tetragonal Ir-Ni-Zn compound IrNi5Zn4 in P4/mmm | HSE06 | computed band-gap energy: 0.00 eV
Ti6TeS in C2/m, 2 + 2 superlattice | HSE06 | computed band-gap energy: 0.00 eV
orthorhombic Zn2Mg2STe3 in Pmm2, +1% uniaxial deformation along [100] | HSE06 | computed band-gap energy: 2.09 eV
NbSn3Se8 in P3m1 | rev-vdW-DF2 | computed band-gap energy: 0.00 eV
CuIrS2 in P2/m | HSE06 | computed band-gap energy: 1.01 eV
triclinic C16H10ClCuN5O in P-1 | r2SCAN+rVV10 | computed band-gap energy: 1.42 eV
Ni3(AsO4)2 in P-1 | HSE06 | computed band-gap energy: 4.10 eV
monoclinic GaTiO3 (gallium titanium oxide) in P2_1/m | r2SCAN+U | computed band-gap energy: 2.16 eV
monoclinic Zn2Li2Na2SeS3 in Cm | HSE06 | computed band-gap energy: 2.46 eV
tetragonal Sc-Ir-In compound Sc5IrIn4 in P4/mmm | r²SCAN | computed band-gap energy: 0.00 eV
monoclinic BaTiS3 (barium titanium sulfide) in P2_1/m | HSE06 | computed band-gap energy: 1.82 eV; vs expt.: BaTiS3 (hexagonal room-temperature phase, P63cm): band gap = 0.3 eV (300 K, scanning tunnelling spectroscopy)
orthorhombic HgBaGeS4 in Ama2 | HSE06 | computed band-gap energy: 2.99 eV
monoclinic ZrSr3Si2O9 in P2_1/c | HSE06 | computed band-gap energy: 6.22 eV
KCmSiS4 in P21 | r2SCAN+rVV10 | computed band-gap energy: 3.03 eV
orthorhombic La-Rh-Ga compound La2Rh3Ga2 in Cmcm | r²SCAN | computed band-gap energy: 0.00 eV
trigonal TiTaGaC (titanium tantalum gallium carbide) in P-3m1, in the HfTaGaC lattice | rev-vdW-DF2 | computed band-gap energy: 0.00 eV
MgAgSb in I-4c2, start: r²SCAN | GW (G0W0 from r2SCAN) | computed band-gap energy: 0.32 eV; vs expt.: band gap = 0.16 eV (estimate from experiment)
CsRbSn2O3 in R-3m | GW (G0W0 from HSE06) | computed band-gap energy: 2.46 eV
orthorhombic NbAuCuCsTe4 in Pna2_1 | r2SCAN+rVV10 | computed band-gap energy: 1.10 eV
KCu2NbS4 in Ama2 | PBEsol | computed band-gap energy: 1.72 eV
orthorhombic Eu2BiSb2 (europium bismuth antimonide) in Immm, external pressure of 2 GPa | N12 | computed band-gap energy: 0.00 eV
orthorhombic PbCdSTe in Pmm2 | HSE06 | computed band-gap energy: 0.47 eV
ZrTe0.75S2.25 in P2_1/m, chemically disordered alloy | HSE06 | computed band-gap energy: 1.18 eV
rhombohedral Mg-Rh-Ni compound Mg4Rh3Ni in R-3m | BEEF-vdW | computed band-gap energy: 0.00 eV
monoclinic ordered TlBr0.4Cl0.6 in C2/m | r2SCAN+rVV10 | computed band-gap energy: 2.43 eV
rhombohedral Bi10Te3 (bismuth telluride) in R-3m | HSE06 | computed band-gap energy: 0.00 eV
B2 ZnSc | HSE06 | computed band-gap energy: 0.00 eV
rhombohedral ScNb6Cl18 (scandium niobium chloride) in R-3 | HSE06 | computed band-gap energy: 0.63 eV
cubic Y-Co-Cu compound Y12Co6Cu in Im-3 | r²SCAN | computed band-gap energy: 0.00 eV
Y4Ga2O9 in Pbcn | HSE06 | computed band-gap energy: 5.22 eV
Sr2SbTaO6 in R-3, at 6 GPa | HSE06@PBE | computed band-gap energy: 2.39 eV
tetragonal Rh-Ga compound RhGa2 in I4/mcm | HISS (remark: doubtful) | computed band-gap energy: 0.00 eV